First-principles data

Crystal	Space group	Case	Theory	Remark	Result	experiment
C9H14O4S	P-1, #2	-	r²SCAN+rVV10 shifted to the HSE06 gap	-	absorption threshold for vertical transitions at α = 1 μm⁻¹ 7.08 eV; calculated onset–gap separation (E_onset − E_gap) 1.50 eV; absorption threshold for vertical transitions at α = 10 μm⁻¹ 7.12 eV; direct-transition absorption coefficient α(589 nm) 0.00 per μm; theoretical maximum power conversion efficiency of a 0.5 μm thick solar cell from direct absorption 0.0 %	-
Sr3Ir4Ge4	Immm, #71	-	r²SCAN	-	free-carrier plasma frequency 2.95 eV; Fermi-surface rms average of vF 4.14 ×10⁵ m/s; ρ·λ 25.6 ×10⁻¹⁶ Ω m²; lowest Drude plasma frequency 2.16 eV; maximum plasma energy ħω_p 4.06 eV; ρ0λ along the best axis 14.8 ×10⁻¹⁶ Ω m²	-
CsNa2Sb	R3m, #160	-	GGA-PBEsol	-	bulk elastic modulus 12 GPa	-
Ca2AgScTe4	P2/m	electrons	HSE06+SOC	-	thermoelectric power at 300 K and a carrier density of 1e+18 cm⁻³ -486 uV/K; thermoelectric power at 300 K and a carrier density of 1e+19 cm⁻³ -291 uV/K; thermoelectric power at 300 K and a carrier density of 1e+20 cm⁻³ -114 uV/K; thermoelectric power at 300 K and a carrier density of 1e+21 cm⁻³ -25 uV/K	-
La3BiN	Pm-3m, #221	-	r²SCAN+rVV10	-	CIE L* 60; colour parameter a* 28; b* value -5; CIE 1976 a,b chroma 28	-
LaCo2SiP	I4mm, #107	-	r²SCAN	-	Co magnetic moment 0.84 Bohr magnetons	-
Pr3Au3Bi4	I-43d, #220	neutral Pr vacancy (VPr), under praseodymium-rich conditions	r²SCAN+rVV10	-	formation energy before relaxation 4.83 eV	-
TiWS2Se2	P-3m1	+1% biaxial strain in the (0001) plane	r²SCAN+D3(BJ)	-	average volume per atom 20 Å³/atom	-
ScZr2N3(103) slab	Immm, #71	-	r²SCAN	-	r2SCAN molecular adsorption energy of H2 -0.11 eV	-
NbRhSi	F-43m, #216	-	MS2	-	average volume per atom 17 Å³/atom	NbRhSi (Pnma): volume 14.48 Å³/atom (diffraction)
TaRuAs	F-43m, #216	N substitutional on As (NAs)	r²SCAN with HSE06 band edges	further charges may be stable	ZPL position for hole capture by a center of charge -1 0.74 eV; relaxation energy for hole capture in charge state -1 0.24 eV; mean phonon energy ħω for hole capture at q = -1 16 meV; lower-bound estimate of the Huang–Rhys parameter S for hole trapping in charge state -1 14.8; classical barrier height Eb for nonradiative h⁺ capture at q = -1 0.27 eV; luminescence peak if a centre of charge -1 captures a hole radiatively 0.51 eV	-
CaLaPd8B2	P6/mmm, #191	-	r²SCAN	-	imaginary part of the dielectric constant due to interband transitions at 0.5 eV 48; imaginary part of the dielectric constant due to interband transitions at 0.75 eV 39; imaginary part of the dielectric constant due to interband transitions at 1 eV 40; imaginary part of the dielectric constant due to interband transitions at 1.25 eV 31; imaginary part of the dielectric constant due to interband transitions at 1.5 eV 29; imaginary part of the dielectric constant due to interband transitions at 2 eV 22	-
Al2NAs	Pmn2_1, #31	-	r²SCAN	-	near-Fermi-level density of states (DOS, window half-width ≈ 0.4 eV) 0.058 states/eV per atom	-
ordered Nb3In0.75Ga0.25	Pmmm, #47	-	r²SCAN	-	worst-axis resistivity scaling figure of merit ρ0 × λ 12.8 ×10⁻¹⁶ Ω m²	-
Mg2GeO4	I-42d, #122	-	SevenNet-0 (machine-learned potential)	-	Hill-averaged shear modulus GH 37.91 GPa; polycrystalline Young's modulus (Hill) 99.91 GPa; C11 115.3 GPa; C12 78.30 GPa; C13 74.37 GPa; C33 141.1 GPa	Mg2GeO4 (spinel, Fd-3m): shear modulus 110 GPa (single crystal, 298 K)
Sn3O4	P2_1/c, #14	hole self-trapping	r²SCAN+rVV10	no self-trapped carrier was found	self-trapping energy 0.00 eV	-
ordered Mg0.5Hg0.25Zn0.25Se	Pmm2, #25	-	DFT-LDA	-	formation energy from the elements -0.8 eV per atom	-
CaYPt	P-62m, #189	-	r²SCAN	-	Vzz at the Ca nucleus 1.48 ×10²¹ V/m²; Ca quadrupolar asymmetry parameter ηQ 0.06; magnitude of the Ca quadrupole coupling constant 1.46 MHz; highest-frequency Ca NQR line 0.313 MHz; Vzz at the Y nucleus -3.51 ×10²¹ V/m²; Y quadrupolar asymmetry parameter ηQ 0.20	-
Hf2ON2	P1, #1	-	r²SCAN+SOC	-	valence-band spin splitting Δv 15 meV; SOC-induced conduction-band spin splitting 0.00 meV	-
ZnBeO2(120) slab	Pna2_1, #33	-	r²SCAN+rVV10	-	surface energy 1.5 J m⁻²	-
ScZr2	P6/mmm, #191	-	r²SCAN	-	Sc 3d partial density of states at the Fermi level per eV per Sc atom 0.64; Zr 4d partial density of states at the Fermi level per eV per Zr atom 1.11	-
α-La2S3	-	S vacancy (VS), Wyckoff 4c, x = 0.37, y = 0.25, z = 0.57, in the chemical potential limit that most favors the defect	r²SCAN+rVV10 with HSE06 band edges	further charges may be stable	formation energy for EF in the middle of the band gap -1.01 eV	-
CaVB4	P6/mmm	-	r²SCAN	-	⟨ε2^inter⟩ (800–2500 nm) 25	-
V6WGe	Pm-3	-	r²SCAN	-	formation energy from the elements -0.2 eV per atom	-